Computed values

1. NaInSi2O6 [C2/c]: r²SCAN+rVV10 volume 11.5 A^3/atom [measured: volume 11.59 Å³/atom (diffraction)]
2. LiTlSe [P4/nmm]: DFT-r2SCAN volume 24.4 A^3/atom